[HSE06] rutile tin(IV) oxide, gallium-nitrogen pair (Ga_Sn–N_O): association energy (energy cost of separating the pair) for (Ga_Sn–N_O)⁻ from Ga_Sn⁻ + N_O⁰ = 0.10 eV
[r2SCAN] HfTiCSb (P-6m2): interband contribution to ε_2 at 0.5 eV = 48, interband contribution to ε_2 at 0.75 eV = 34, interband contribution to ε_2 at 1 eV = 29, interband contribution to ε_2 at 1.25 eV = 26, interband contribution to ε_2 at 1.5 eV = 27, interband contribution to ε_2 at 2 eV = 19
[MACE-MPA-0 (machine-learned potential)] MgLaPd₂ (R-3m): lowest Γ-point phonon frequency excluding acoustic modes (imaginary reported as negative) = 79.61 1/cm
[r2SCAN] stannite Cu2MnSnS4 (I-42m): lowest Γ-point phonon frequency excluding acoustic modes (imaginary reported as negative) = 71.35 1/cm
[r2SCAN] Sr2VN3 (C2/c), (021) surface, ending in Sr over N, Sr (out of SrN), N (out of SrN), V, N and SrN, from the bulk band edges: surface EA = 0.8 eV
[MS-PBEl] Co₂PtTiGe (Amm2), at 6 GPa: magnetic moment = 0.0 Bohr magnetons per atom
[r²SCAN+rVV10] monolayer ZrS3 on Cu(111) (remark: the sheet didn't stay whole): unrelaxed work of separation W_sep = 1.932 J m⁻², equilibrium interlayer distance d_eq = 2.186 Å, contact work function = 4.886 eV, change in E_vac after adding the 2D layer = -0.026 eV
[r2SCAN] La₂MgIr₃Sn₄ (P-4m2): Ir–Sn nearest-neighbor distance = 2.61 Å, Mg–Sn nearest-neighbor distance = 2.75 Å, La–Ir nearest-neighbor distance = 3.42 Å
[r²SCAN+rVV10] ZnInAlTe₄ (I-4), configurationally random alloy: alloy formation energy relative to the end members = 2.5 meV per atom, solid-solution interaction parameter W = 0.034 eV per shared site, theoretical density = 5.34 g/cm^3, (V − V_Vegard)/V_Vegard = 0.0 %
[r2SCAN] YAlIrO₆ (P-31c): K/G = 2.19, longitudinal elastic wave velocity (v_l) = 6.54 km/s, transverse speed of sound = 3.48 km/s, average speed of sound = 3.89 km/s, Debye temperature = 510 K, κ_ph,min = 1.5 W/mK
[r2SCAN] TaNi₄Rh (F-43m): electronic density of states N(E_F) with SO coupling = 0.75 per eV per atom, binding energy per atom relative to free atoms (SOC included) = 5.47 eV/atom
[r²SCAN+rVV10 with HSE06 band edges] NiTe₂/1L-Sb₂Te₃ junction (remark: this method failed a lab check: a barrier's change between two contacts, against spectra): Schottky barrier height for electrons = 0.069 eV, Schottky barrier height for holes = 0.665 eV
[r2SCAN] Zr3Fe3CuGe2 (P-62m): electron occupation of the 4d subshell per zirconium atom = 3.2, barycentre of the filled part of the Zr 4d band referenced to the Fermi energy = -2.24 eV, electron occupation of the 3d subshell per iron atom = 6.6, barycentre of the filled part of the Fe 3d band referenced to the Fermi energy = -2.86 eV, electron occupation of the 3d subshell per copper atom = 9.6, barycentre of the filled part of the Cu 3d band referenced to the Fermi energy = -3.62 eV
[r2SCAN] AlB2-type ThAl₂: calculated band gap = 0.0 eV
[r²SCAN+rVV10] Ag₂ZnP₂S₆ (C2/c): electron occupation of the 4d subshell per silver atom = 9.8, DOS-weighted average of E − E_VBM over occupied Ag 4d states = -2.99 eV, electron occupation of the 3d subshell per zinc atom = 10, DOS-weighted average of E − E_VBM over occupied Zn 3d states = -6.42 eV, electron occupation of the 3p subshell per phosphorus atom = 2.9, electron occupation of the 3p subshell per sulfur atom = 4.7
[r²SCAN+D3(BJ)] trigonal Se (P3121), -2.25% biaxial strain in the (10-10) plane, other dimensions held (remark: without LO-TO splitting): highest Γ-point phonon frequency = 232 1/cm; vs measured: unstrained Se (P3221): highest zone-centre phonon 237 cm⁻¹ (Raman-active A1 mode)
[r2SCAN] Na₄PuO₄(OH)₃·2H₂O (P-1): elastic constant C24 = -1.0 GPa, elastic constant C25 = -0.2 GPa, elastic constant C26 = -0.6 GPa, elastic constant C34 = -4.7 GPa, elastic constant C35 = -2.1 GPa, elastic constant C36 = 1.9 GPa
[r2SCAN] W₂Mo (Cmcm): shear modulus = 150 GPa, E = 387 GPa
[r2SCAN] Sr₂Pd₂In (C2/c): B_0 = 55 GPa
[r2SCAN] Sr₂MnAlS₅ (P1): elastic constant C11 = 104 GPa, elastic constant C12 = 26.7 GPa, elastic constant C13 = 28.2 GPa, elastic constant C22 = 77.9 GPa, elastic constant C23 = 39.7 GPa, elastic constant C33 = 67.5 GPa
[PBEsol] V₃PtB₄ (Pmmm), +3% biaxial strain in the (001) plane, other dimensions held: DOS near E_F (about ±0.2 eV) = 0.801 states/eV per atom, E(ε) − E(0) = 28.90 meV per atom, avg. in-plane stress (+ = tension) = 15.91 GPa
[r2SCAN] ZnAu₂O₄ (I4₁/amd): electron effective mass in the ab plane = 0.60 m₀, electron effective mass along c = 4.3 m₀
[r2SCAN] Hf₅ZrIn₆ (Immm): electron occupation of the 5p subshell per indium atom = 2.3, barycentre of the filled part of the In 5p band referenced to the Fermi energy = -3.12 eV
[r²SCAN+rVV10] Hg₂SbF₅ (P1): energy above the hull (EAH) = 42 meV per atom, cohesive energy = 3.00 eV/atom, theoretical density = 7.51 g/cm^3, formation energy with SOC = -1.901 eV/atom